When K3Pt2O4 (Cmcm, 36 atoms per cell, diffraction) is measured, the unit cell volume is 655.5 Å³.

Researchers measured UO2 (uraninite, Fm-3m, 12 atoms per cell) and found that its unit cell volume is 161.8 Å³.

Researchers measured LaIrSi3 (BaNiSn3 type, I4mm, 10 atoms per cell, powder x-ray diffraction) and found that its unit cell volume is 179.9 Å³.

Researchers measured LaSb5O12 (R-3m, hexagonal axes, 54 atoms per cell, single crystal, 295 K, single-crystal XRD) and found that its unit cell volume is 753.9 Å³.

Researchers measured C3H2 (P21/c, 60 atoms per cell, 295 K, diffraction) and found that its unit cell volume is 615.7 Å³.

When LiBH2O4 (P21/c, Z = 4, diffraction) is measured, the unit cell volume is 279.4 Å³.

When BNi2 (C16, I4/mcm, 12 atoms per cell) is measured, the unit cell volume is 105.8 Å³.

When HfMn2 (P63/mmc, 12 atoms per cell, diffraction) is measured, the unit cell volume is 177.5 Å³.